formula & symmetry & system & theory & remark & result & experiment \\
\hline
C18H14AuCl2PS & P-1, no. 2 & - & r2SCAN+rVV10 & - & number of electrons in occupied 5d states per Au atom 9.1; DOS-weighted average of E − E_VBM over occupied Au 5d states -3.62 eV; number of electrons in occupied 2p states per C atom 3.1; number of electrons in occupied 3p states per P atom 2.7; number of electrons in occupied 1s states per H atom 0.7; DOS-weighted average of E − E_VBM over occupied H 1s states -5.25 eV & - \\
Ni2B & C2/m & - & r2SCAN & - & K0 256 GPa & Ni2B (I4/mcm): bulk modulus = 236.8 GPa (powder, high-pressure X-ray diffraction) \\
SeO2 & P42/mbc & (100) surface, ending in O over SeO2, from the bulk band edges & r2SCAN+rVV10 & - & conduction band minimum below the vacuum level 4.48 eV & - \\
Pd6Ag5As & Immm, no. 71 & - & r2SCAN & - & bare conduction-electron plasma energy Ep 4.33 eV; lowest principal unscreened plasma frequency 3.94 eV; −ε1/ε2 at 633 nm 0.47; fraction of incident sunlight absorbed by an opaque specimen 36 %; light transmittance τv of a 10 nm layer 30 %; hyperbolic window width 0.00 eV & - \\
Dy2AuAl6Si4 & R-3m & - & r2SCAN & - & number of electrons in occupied 5d states per Dy atom 2.2; centroid of the occupied Dy 5d PDOS (EF = 0) -3.08 eV; number of electrons in occupied 5d states per Au atom 9.5; centroid of the occupied Au 5d PDOS (EF = 0) -6.90 eV; number of electrons in occupied 3p states per Al atom 2.0; centroid of the occupied Al 3p PDOS (EF = 0) -4.72 eV & - \\
AlB2N3 & Cm, no. 8 & at 4.5 GPa & rev-vdW-DF2 & doubtful & hole effective mass mh* harmonically averaged over directions 1.096 mₑ & - \\
LaScIrO6 & P-31c, no. 163 & - & r2SCAN & - & K0 137 GPa & - \\
Cu2MnI4 & I-42m & - & PBEsol+DMFT & - & maximum PM-phase persistent d-shell moment 4.851 μB; maximum equal-time d-shell moment 4.866 μB & - \\
In4GaSn4 & P2/m, no. 10 & - & r2SCAN & - & principal EFG component Vzz at the In site -5.66 ×10²¹ V/m²; EFG asymmetry (In) 0.30; abs(CQ) for In 106 MHz; highest In NQR frequency 17.5 MHz; principal EFG component Vzz at the Ga site 2.94 ×10²¹ V/m²; EFG asymmetry (Ga) 0.53 & - \\
C24H46Cl2P2Pt & P-1, no. 2 & - & r2SCAN+rVV10 & - & spin-orbit-corrected cohesive energy E_coh 4.30 eV/atom & - \\
I4/mcm Ba3TiS5(001) on Fm-3m MgO(100) & - & - & r2SCAN+rVV10 with HSE06 band edges & - & ΔEv (Ba3TiS5 relative to MgO) 2.73 eV; ΔEc (Ba3TiS5 relative to MgO) -1.76 eV & - \\
Na2GeTeS4 & I-4, no. 82 & - & r2SCAN & - & electron effective mass mn* (density of states) 3.9 mₑ; conduction-band effective DOS at 300 K 2e+20 per cm³; CB1–CB2 separation 0.19 eV; hole effective mass 4.0 mₑ; valence band DOS mass 6.2 mₑ; hole effective density of states (Nv) at 300 K 3.8e+20 per cm³ & - \\